Values from experiment

| formula | unit cell volume, lab-measured |
|---|---|
| CdGa2Te4 (thiogallate, I-4, 14 atoms per cell) | 438.4 Å³, or 31.32 Å³ per atom |
| SmAsO4 (zircon, I41/amd, 24 atoms per cell) | 330.5 Å³, or 13.77 Å³ per atom |
| C10H10V (P21/c, Z = 2, 108 K, diffraction) | 414.8 Å³, or 9.88 Å³ per atom |
| ErAs (Fm-3m, Z = 4) | 188.3 Å³, or 23.54 Å³ per atom |
| BaNaBi (P-62m, Z = 3, diffraction) | 325.4 Å³, or 36.16 Å³ per atom |
| Cs2NaErCl6 (elpasolite (cubic K2NaAlF6 type), Fm-3m, Z = 4, powder X-ray diffraction) | 1226 Å³, or 30.66 Å³ per atom |
| EuNiO3 (Pnma, 20 atoms per cell, powder, 100 K, synchrotron X-ray diffraction) | 217.2 Å³, or 10.86 Å³ per atom |
| MoC (γ, hexagonal, P-6m2, 2 atoms per cell, possibly oxygen-stabilised) | 20.43 Å³, or 10.22 Å³ per atom |
| RbAlF4 (P4/mbm, 12 atoms per cell, diffraction) | 166 Å³, or 13.84 Å³ per atom |
| SO3 (P21/c, 16 atoms per cell, diffraction) | 220.5 Å³, or 13.78 Å³ per atom |
| Fe2B (CuAl2 type, I4/mcm, Z = 4) | 110.9 Å³, or 9.24 Å³ per atom |
| CaGaBO4 (Ccc2, Z = 8, diffraction) | 749.4 Å³, or 13.38 Å³ per atom |
| PuS (Fm-3m, Z = 4, diffraction) | 169.1 Å³, or 21.14 Å³ per atom |
| Pr2Co7B3 (P6/mmm, Z = 2, 350 K) | 293.9 Å³, or 12.25 Å³ per atom |
| NdPt3 (Pm-3m, Z = 1, diffraction) | 66.87 Å³, or 16.72 Å³ per atom |
| Ti4AlN3 (413 MAX phase, P63/mmc, Z = 2) | 180.7 Å³, or 11.29 Å³ per atom |
| Tb3Fe5O12 (garnet, Ia-3d, Z = 8) | 1930 Å³, or 12.06 Å³ per atom |
| EuNi2As2 (tetragonal ThCr2Si2-type, I4/mmm, Z = 2, single crystal, 300 K, diffraction) | 170.8 Å³, or 17.08 Å³ per atom |
| LiYMo3O8 (hexagonal layered Mo3O8 type, P3m1, 13 atoms per cell, powder XRD) | 149.1 Å³, or 11.47 Å³ per atom |
| K14ZnGe16 (Pmn21, 62 atoms per cell, 150 K, diffraction) | 1977 Å³, or 31.89 Å³ per atom |
| CaCuSb (P63/mmc, Z = 2, powder XRD) | 139.6 Å³, or 23.26 Å³ per atom |
| Cu2PbO2 (C2/c, 20 atoms per cell, diffraction) | 301.7 Å³, or 15.08 Å³ per atom |
| ICl (P21/c, Z = 8, diffraction) | 571.6 Å³, or 35.72 Å³ per atom |
| V5O9 (P-1, Z = 2, diffraction) | 280 Å³, or 10.00 Å³ per atom |
| Mg2Ge (fluorite type (C1), Fm-3m, 12 atoms per cell) | 261.2 Å³, or 21.76 Å³ per atom |
| Ba5Ru2O10 (P63/mmc, Z = 2, 293 K, diffraction) | 554.7 Å³, or 16.32 Å³ per atom |
| K2Mn3(VO4)2CO3 (P63/m, Z = 2) | 524.9 Å³, or 13.81 Å³ per atom |
| Sr2ZnO2Cu2Se2 (I4/mmm, 18 atoms per cell, powder neutron diffraction) | 303.7 Å³, or 16.87 Å³ per atom |
| DySi2Ni10 (P4/nmm, 26 atoms per cell, diffraction) | 312 Å³, or 12.00 Å³ per atom |
| Hg12SbBrCl2O6 (P3, Z = 3, diffraction) | 1593 Å³, or 24.14 Å³ per atom |
| LuSF (R-3m, hexagonal axes, 18 atoms per cell, diffraction) | 336.9 Å³, or 18.72 Å³ per atom |
| CuFe2O4 (cubic, Fd-3m, 56 atoms per cell, quenched from above 760 C) | 586.4 Å³, or 10.47 Å³ per atom |